Q: What does r2SCAN give for a (110) slab of tetragonal FeAlSi (space group I4mm, No. 107) (remark: on (110), N next to Al and Fe, H to Fe)?
A: The energy of dissociatively adsorbed NH3 with adjacent fragments, using the r²SCAN functional is -0.69 eV.

Q: What does r2SCAN give for PtAlO4 (space group I41md)?
A: The magnitude of m_s(Pt) with SOC is 0.25 μB, the magnitude of m_s(O) with SOC is 0.13 μB and the net spin magnetisation including spin-orbit coupling is 0.89 μB per formula unit.

Task: estimate the GLLB-SC result for tetragonal YTaO4 (space group P-4m2, No. 115) (under 10 GPa).
Answer: computed smallest direct gap 5.058 eV
In experiments on YTaO4 (C2/c) at ambient pressure, the optical gap is 5.0 eV (single crystal, absorption edge from Tauc plots of polarized transmittance).

Q: What does mBJ give for rock-salt CaTe (geometry: r2SCAN-rVV10)?
A: The computed lowest direct bandgap is 3.10 eV.

Q: What does r2SCAN give for orthorhombic Hf2Co2Ni (space group Immm, No. 71)?
A: The average spin moment m_s per Co site including the moments it induces is 0.43 μB.

Task: estimate the r2SCAN result for rhombohedral CoPtNiSi3 (space group R3m, No. 160).
Answer: a-axis lattice constant 3.719 Å and length of lattice vector c 20.25 Å

Task: estimate the r2SCAN+rVV10 result for tetragonal Cu3SiTe4 (space group I-42m, No. 121).
Answer: nearest-neighbour bond length d(Cu–Te) 2.53 Å and nearest-neighbour bond length d(Si–Te) 2.56 Å

Q: What does r2SCAN shifted to the HSE06 gap give for Dy3InS6 (space group Pnnm) (remark: 4f levels left out)?
A: The computed E_onset − E_g is 0.63 eV, the optical absorption edge at 10 μm⁻¹ (direct transitions only) is 3.40 eV, the direct optical absorption coefficient α at λ = 589 nm is 0.21 per μm and the ideal solar conversion efficiency of a 0.5 micron thick PV cell without phonon-assisted absorption is 12.8 %.

Q: What does r2SCAN give for monoclinic Zr4NSe5 (space group C2/m, No. 12)?
A: The Re ε_r at 633 nm wavelength is 11 and the dielectric loss factor ε″ at 633 nm wavelength is 16.

Q: What does r2SCAN give for MoSi2-type Ti2Zn?
A: The ρλ along the worst axis is 13.9 ×10⁻¹⁶ Ω m².

Q: What does r2SCAN+rVV10 give for triclinic C16H17N3O2 (space group P-1, No. 2)?
A: The formation energy from the elements is -0.2 eV per atom.

Q: What does MACE-MPA-0+D3(BJ) (machine-learned potential) give for AlPSSe3 (space group P1)?
A: The lowest ω_opt(Γ) (< 0 if imaginary) is 62.23 cm-1.

Task: estimate the r2SCAN+rVV10 result for zinc blende-type BN(110) covered by CoAl(110) (remark: this method failed its lab check).
Answer: interfacial work of separation 2.15 J/m2, metal–substrate work of adhesion W_a (not exceeding 2σ_metal) 2.15 J/m2 and contact angle (CA) 101 deg

Q: What does r2SCAN give for trigonal Sc3Mg7N2 (space group P-3m1, No. 164)?
A: The bulk resistivity at room temperature is 15 μΩ·cm.

Q: What does HSE06+SOC give for monoclinic ordered AgInSe0.5S1.5 (space group C2, No. 5)?
A: The S (undoped, τ ∝ 1/DOS, 900 K) is -756 μV/K.

Q: What does r2SCAN give for orthorhombic IrWO5 (space group Amm2, No. 38)?
A: The calculated density is 8.324 g/cm3, the average nearest-neighbor distance is 1.886 Å, the a-axis lattice constant is 3.760 Å, the lattice constant b is 3.922 Å, the length of lattice vector c is 12.34 Å and the mean bond length between the Ir site and its 6 nearest neighbours is 1.964 Å.

Q: What does HISS give for a (010) slab of orthorhombic KTlCdSnTe4 (space group I222, No. 23) (thickness t = 12.6 Å)?
A: The computed smallest direct gap is 2.281 eV.

Task: estimate the r2SCAN result for orthorhombic Sc3Fe2Ge3 (space group Cmcm, No. 63).
Answer: calculated density 5.65 g/cm3, energy relative to competing phases 53 meV atom⁻¹, cohesive energy (E_coh) 4.75 eV per atom and density of states at the Fermi energy 0.42 per eV per atom

Q: What does HSE06 with r2SCAN's spin-orbit shift give for a bilayer with WTeS on top of Mo0.5W0.5Te2?
A: The computed bandgap of Mo0.5W0.5Te2 is 1.29 eV and the computed bandgap of WTeS is 1.65 eV.

Task: estimate the r2SCAN with HSE06 band edges result for a vacant oxygen site in delafossite CuAlO2 (space group R-3m, No. 166) (remark: further charges may be stable).
Answer: (2+/+) double donor level above the valence band 0.50 eV, (2+/+) double donor level below the conduction band 2.98 eV, (+/0) donor level above the valence band 1.10 eV and (+/0) donor level below the conduction band 2.38 eV

Q: What does r2SCAN give for tetragonal AgAl3As2Se2 (space group P-4m2, No. 115) (remark: without LO-TO splitting)?
A: The maximum zone-center phonon frequency (no LO-TO splitting) is 404 cm-1.

Task: estimate the BEEF-vdW result for orthorhombic InAl3NAs3 (space group Pmm2, No. 25).
Answer: shear modulus (VRH average) 39.59 GPa, Hill-averaged Young's modulus 100.8 GPa, Poisson's ratio (Hill) 0.273, empirical Vickers hardness estimate 5.979 GPa and longitudinal wave velocity of the polycrystalline aggregate 5.400 km s⁻¹

Q: What does r2SCAN+rVV10 give for C6H6N6O3 (space group P21/m)?
A: The ΔE_hull is 592 meV atom⁻¹, the cohesive energy (E_coh) is 4.55 eV per atom and the calculated density is 1.68 g/cm3.

Task: estimate the r2SCAN result for NaLaRuH6 (space group F-43m).
Answer: lowest ω_opt(Γ) (< 0 if imaginary) 154.3 cm-1, mean high-frequency relative permittivity 4.910, directionally averaged long-wavelength refractive index 2.216 and birefringence n_∥ − n_⊥ relative to the optic axis 0.000

Task: estimate the r2SCAN result for a (010) slab of orthorhombic BeCdSe2 (space group Pmc2_1, No. 26) (thickness t = 13.9 Å).
Answer: γ_surf 0.4 J/m2

Q: What does r2SCAN give for Ti5Os2 (space group R-3m)?
A: The electronic density of states at the Fermi level N(E_F) is 0.68 per eV per atom.

Q: What does PBEsol give for orthorhombic Al3NP2 (space group Imm2, No. 44)?
A: The transverse elastic wave velocity in the polycrystal is 4.664 km s⁻¹ and the elastic Debye temperature θ_D is 608.2 K.

Task: estimate the PBEsol result for cubic CaCl2 (space group Fm-3m, No. 225) (remark: doubtful: two programs disagree under PBEsol).
Answer: linear CTE α_avg (300 K) 25.85 ×10⁻⁶ K⁻¹
Experimentally, CaCl2 (Pnnm) has a linear thermal expansion coefficient of 22.3 10⁻⁶/K (300 to 463 K).

Task: estimate the r2SCAN result for a self-trapped electron polaron in triclinic SrGeO3 (space group P-1, No. 2).
Answer: E_trap 0.40 eV, E_c − E_t 2.77 eV and strain energy of the distorted lattice 2.37 eV

Task: estimate the r2SCAN result for tetragonal Y2RhAgC (space group P4/mmm, No. 123).
Answer: main component V_zz of the EFG tensor at C -2.75 ×10²¹ V/m² and C-site field-gradient asymmetry parameter 0.00

Q: What does r2SCAN+rVV10 shifted to the HSE06 gap give for triclinic C14H10N2O4S (space group P-1, No. 2)?
A: The refractive index n (λ → ∞) is 1.87, the high-frequency dielectric constant ε_∞ is 3.49, the n at 589 nm is 1.97, the Δn (long-wavelength limit) is 0.406, the optical birefringence at 589 nm is 0.545 and the Abbe no. is 9.0.

Task: estimate the PBEsol result for tetragonal CaWO4 (space group I4_1/a, No. 88) (-1.5% axial strain in the [001] direction) (remark: without LO-TO splitting).
Answer: maximum zone-center phonon frequency (no LO-TO splitting) 906 cm-1
In experiments on unstrained CaWO4 (I41/a), the highest zone-centre phonon is 911 cm⁻¹ (room-temperature Raman scattering).